r2SCAN predicts that Eu2GeB2O8 (space group Pbcn) has an elastic constant (C11) of 308 GPa, an elastic constant (C12) of 102 GPa, an elastic constant (C13) of 84.9 GPa, an elastic constant (C22) of 234 GPa, an elastic constant (C23) of 75.7 GPa and an elastic constant (C33) of 174 GPa.

r²SCAN+rVV10 gives rock-salt erbium bismuthide a nearest neighbours (Er–Bi) of 3.11 Å.

r²SCAN+rVV10 predicts that C₁₇H₁₃CuN₃O₆ (space group C2) has a mean Bader basin volume (N) of 11.1 Å³, a mean Bader basin volume (H) of 5.1 Å³, a mean Bader basin volume (Cu) of 10.3 Å³, a mean Bader basin volume (C) of 9.4 Å³ and a mean Bader basin volume (O) of 16.6 Å³.

r2SCAN predicts that Y₂CuAl₃ (space group P6₃/mmc) has a volume of 19.2 Å³/atom.

HSE06 predicts that K on Ba's site in BaGa2Ge2O8 (space group P21/c) (remark: further charges may be stable) has a transition level above valence band (0/-1) of 0.84 eV and a transition level below conduction band (0/-1) of 4.48 eV.

r²SCAN+rVV10 predicts that RbLiPaTe₄ (space group P2₁/m) has an electrons per atom (filled shells, Rb 4p) of 6.0, a band centre from the Fermi level (filled shells, Rb 4p) of -11.73 eV, an electrons per atom (filled shells, Pa 6d) of 2.9, an electrons per atom (filled shells, Pa 5f) of 1.8, a band centre from the Fermi level (filled shells, Pa 5f) of -1.57 eV and an electrons per atom (filled shells, Te 5s) of 1.7.

r2SCAN gives La₂RhPt (space group Amm2) a unscreened plasma energy of free electrons of 4.39 eV, a least unscreened plasma energy over polarisations of 3.89 eV, a lowest plasmon of 10.67 eV, a sunlight absorbed by an opaque piece of 45 %, a daylight through a 10 nm film of 20 % and a width of hyperbolic range of 0.00 eV.

r²SCAN+rVV10 predicts that TeS (space group Cccm) has a density of 5.03 g/cm³, a cohesive energy of 2.65 eV/atom and a states at Fermi level of 0.147 per eV per atom.

HSE06+SOC gives free holes in Sr₆HfO₈ (space group Fm-3m) a highest power factor over relaxation time (300 K) of 29 ×10¹⁰ W/(m K² s), a highest power factor over relaxation time (600 K) of 36 ×10¹⁰ W/(m K² s) and a highest power factor over relaxation time (900 K) of 39 ×10¹⁰ W/(m K² s).

r²SCAN+rVV10 predicts that gamma-triphosphorus pentanitride has a volume of 9.2 Å³/atom. In experiments on it, the volume is 9.25 Å³/atom (diffraction).

PBEsol gives cubic double perovskite strontium aluminum tantalate (pressure: 2 GPa) a volume of 11.6 Å³/atom.

r2SCAN predicts that CaFeRuSi₂ (space group I-4m2) has a unscreened plasma energy of free electrons of 3.82 eV, a least unscreened plasma energy over polarisations of 3.59 eV, a lowest plasmon of 17.39 eV, a sunlight absorbed by an opaque piece of 49 %, a daylight through a 10 nm film of 27 % and a width of hyperbolic range of 0.00 eV.

r2SCAN predicts that PdS (palladium sulfide) (space group P4₂/mmc) has an electrons per atom (filled shells, Pd 4d) of 8.9, a band centre from the Fermi level (filled shells, Pd 4d) of -2.63 eV, an electrons per atom (filled shells, S 3p) of 4.5 and a band centre from the Fermi level (filled shells, S 3p) of -3.74 eV.

r²SCAN+D3(BJ)-ATM predicts that ScAuF₄ (space group P4/mmm) (remark: doubtful) has a hole mass (harmonic mean over directions) of 2.405 m_e.

r²SCAN with the gap of HSE06, with independent particles predicts that CuAlBr4 (space group P-42c) has a film's extinction coefficient k at 193 nm of 0.26 and a film's refractive index n at 193 nm of 2.06.

r2SCAN gives TlTaWO₆ (space group Ima2) (temperature: 300 K) a lattice thermal conductivity of 1.5 W/(m K), an isotopically pure lattice thermal conductivity of 1.5 W/(m K), a lattice thermal conductivity in 100 nm grains of 1.5 W/(m K), a lattice thermal diffusivity of 0.75 mm²/s, an isochoric heat capacity of 2.04 MJ/(m³ K) and a heat capacity weighted anharmonic linewidth percent of frequency of 7.6.

HSE06 predicts that CsKAuBi (space group Ama2) has a calculated band gap of 1.50 eV.

r2SCAN predicts that Na₃GaH₆ (space group Cmc2₁) has a nearest neighbours (Ga–H) of 1.58 Å and a nearest neighbours (Na–H) of 2.14 Å.

PBEsol gives SrNi2Ga3 (space group P6/mmm) a lowest optical phonon at the zone centre (negative if imaginary) of 102.7 cm⁻¹, a resistivity from phonons at 300 K (in the basal plane) of 39.52 μΩ cm, a resistivity from phonons at 300 K (along c) of 21.90 μΩ cm, an electron-phonon coupling constant λ of 0.796 and an electrons' mean free path at 300 K of 3.712 nm.

MACE-MPA-0 (machine-learned potential) predicts that GeS₂ (germanium disulfide) (space group I-42d) has a lowest optical phonon at the zone centre (negative if imaginary) of 84.71 cm⁻¹.

r²SCAN+rVV10 shifted to the HSE06 gap predicts that Na₂TiCl₆ (sodium hexachlorotitanate) (space group R-3) has a refractive index at 589 nm (across c) of 1.98 and a refractive index at 589 nm (along c) of 1.99.

r2SCAN predicts that MgCdS2 (space group P-4m2) has a highest phonon frequency of 389 cm-1, a highest longitudinal phonon frequency at gamma of 389 cm-1, a mean phonon frequency of 211 cm-1, a Debye temperature of the mean phonon frequency of 404 K, a widest phonon gap of 19 cm-1 and a zero point energy of 39.2 meV/atom.

r²SCAN with HSE06 band edges predicts that a magnesium vacancy in MgSi₂B₁₂ (space group Pnma) (in the growth limit that most favours this defect) (remark: further charges may be stable) has a formation energy with Fermi level in mid gap of 0.17 eV.

r²SCAN+rVV10 predicts that glassy SiCNH (atomic ratio Si:C:N:H = 23:20:31:26, mass density 2.621 g cm⁻³) (remark: a learned potential made the glass; this method failed its lab check; its conductivities tend to be low) has a Allen-Feldman thermal conductivity at 300 K of 1.18 W/(m K) and a thermal diffusivity at 300 K of 0.558 mm²/s.

r2SCAN gives LaYScAlO₆ (space group P4₂) a net moment of 0.00 μB/atom.

r²SCAN+rVV10 shifted to the HSE06 gap predicts that Cs₂SrSn₂Se₄ (space group C2/m) has a refractive index at 589 nm (at 29° from c) of 2.46, a refractive index at 589 nm (at 57° from a) of 2.64 and a refractive index at 589 nm (along b) of 4.88.

r2SCAN predicts that LiScPdAl (space group F-43m) has an interband ε2 (3 eV) of 9.1 and an interband ε2 (5 eV) of 7.8.

r²SCAN+rVV10 predicts that TlInBr3 (space group P21/c) has a net moment of 0.00 μB/atom.

r2SCAN gives Ba₄MgIn₂ (space group R-3m) a unscreened plasma energy of free electrons of 1.90 eV, a least unscreened plasma energy over polarisations of 1.77 eV, a lowest plasmon of 8.47 eV, a sunlight absorbed by an opaque piece of 49 %, a daylight through a 10 nm film of 31 % and a width of hyperbolic range of 0.00 eV.

r2SCAN predicts that Cd₃SeS₂ (space group Cmc2₁) has a net moment of 0.00 μB/atom.

r²SCAN+rVV10 gives the Mg₃Sb₂(0001) [P-3m1]/ZnS(100) [F-43m] interface a work of separation of 1.08 J/m², a shortest distance across of 2.50 Å and an interface dipole of -0.851 eV.

r²SCAN+U predicts that Na₂BaPuCl₈ (space group P2/m) has an energy above hull of 68 meV/atom and a density of 3.22 g/cm³.